formula; symmetry; case; theory; remark; highest optical phonon frequency at Γ [cm^-1]; lab value
double perovskite Sr2AlTaO6; Fm-3m; +2.4% uniaxial strain along [001], other dimensions held; hybrid DFT (HSE06); without LO-TO splitting; 856; -
Br3 Rb1 V1; P-3c1; -; r²SCAN+U+rVV10; "has imaginary modes; without LO-TO splitting"; 257; -
Al2 Cu1 Ni2 Pt1; Amm2; -; EAM (force field); without LO-TO splitting; 312; -
LaNiIn; P-62m; -; DFT (r2SCAN); without LO-TO splitting; 179; -
bismoclite (bismuth(III) oxychloride); -; -; HSE06+D3; without LO-TO splitting; 501; -
B2 AgCd; -; +2.25% (001) biaxial strain; DFT-PBEsol; without LO-TO splitting; 142; -
CuAl2-type AgIn2; -; -4.5% (110) biaxial strain; hybrid DFT (HSE06); without LO-TO splitting; 221; -
TiNbC; R3m; -; SevenNet-l3i5 (machine-learned potential); without LO-TO splitting; 634; -
Au1 Cr3; Pm-3n; -; DFT-PBEsol; without LO-TO splitting; 254; -
Ba3 Ca1 O6 Rh1; R-3c; -; DFT (r2SCAN); without LO-TO splitting; 558; -
ordered In0.4Al0.6P0.4Sb0.6; R3m; at a pressure of 0.5 GPa; DFT (r2SCAN); without LO-TO splitting; 433; -
C3 Hf1 Ti5; P31m; -; DFT (r2SCAN); without LO-TO splitting; 665; -
ordered Ba3Mg0.5Zn0.5Se4; R32; -; SG4; without LO-TO splitting; 366; -
As1 In5 N2 Sb2; Cm; -; PET-MAD-S 1.6 (machine-learned potential); without LO-TO splitting; 506; -
ordered Sr0.5Ca0.5O; R-3m; -; PET-OMat-S (machine-learned potential); without LO-TO splitting; 429; -
Ca3SiF2; Cmcm; -; PBE0; without LO-TO splitting; 449; -
ordered MgSe0.5Te0.5; P3m1; -; PBE0+SOC; without LO-TO splitting; 294; -
Au1 Cd1 Ni1 Sr1; R3m; +4.5% (11-20) biaxial strain; hybrid DFT (HSE06); without LO-TO splitting; 187; -
BaTi5O11; P21/c; -; DFT (r2SCAN); without LO-TO splitting; 840; -
SrGa4O7; Pmn21; -; DFT (r2SCAN); without LO-TO splitting; 786; -
Ag2 Hg1 S1 Si1 Te3; Cm; -; MACE-MPA-0 (machine-learned potential); without LO-TO splitting; 453; -
Si6GeCSn4; C2; +2.4% biaxial strain in the (001) plane; PET-MAD-S 1.6 (machine-learned potential); without LO-TO splitting; 569; -
Mo3Ru2Ni; P-6m2; -; DFT (r2SCAN); without LO-TO splitting; 248; -
Cd2 Co1 Mn1; P4/mmm; -; DFT (r2SCAN); without LO-TO splitting; 211; -
Nb5 Pt1 Ru6; Immm; -; PET-OMAD-S (machine-learned potential); without LO-TO splitting; 253; -
As2 Cs1 Mg4 P1; P4/mmm; (100) plane strained biaxially by +2%, remaining dimensions unchanged; MACE-MPA-0 (machine-learned potential); without LO-TO splitting; 278; -
melilite-type Ca2BeSi2O7; -; -; DFT (r2SCAN); without LO-TO splitting; 1016; -
Be1 Pb4 S3 Se2; I4/mmm; -; DFT-PBEsol; without LO-TO splitting; 670; -
ordered Zn0.5Hg0.5S; Pmn2_1; -0.75% (001) biaxial strain; Stillinger-Weber (force field); without LO-TO splitting; 540; -
Ir1 Nb3 Pd2; P4/mmm; -; PET-OMat-S (machine-learned potential); without LO-TO splitting; 224; -
As1 Ba2 I2 Sb1 Sr2; P2/m; using the Ba2Sr2AsSbBr2 cell parameters; MACE-MPA-0 (machine-learned potential); without LO-TO splitting; 145; -
white tin (elemental tin); -; -; optB88-vdW; without LO-TO splitting; 120; highest zone-centre phonon 125.1 cm⁻¹ (beta-Sn, body-centred tetragonal, 300 K, Raman scattering)